DFT results

[r²SCAN] chalcopyrite CdSiAs₂: average volume per atom = 23.9 Å³/atom
[PET-OMat-S (machine-learned potential)] In1 Ni6 Sb1 [No. 123]: average volume per atom = 12.9 Å³/atom
[r2SCAN+rVV10] C₃₀H₄₄N₂O₄ [No. 2]: average volume per atom = 8.2 Å³/atom
[HSEsol+SOC] MgCdGe4 [P2/m]: average volume per atom = 21.2 Å³/atom
[HSE] YVS4 [I41/a]: average volume per atom = 21.5 Å³/atom
[GGA-PBEsol] Pb2MoO5 [I4mm]: average volume per atom = 18.3 Å³/atom; vs observed: Pb2MoO5 (C2/m): volume = 16.98 Å³/atom (diffraction)
[r²SCAN] La1 Ni1 Si1 Zn1 [No. 160]: average volume per atom = 18.9 Å³/atom
[r2SCAN+U] Na3MnCl6 [P21/c]: average volume per atom = 22.8 Å³/atom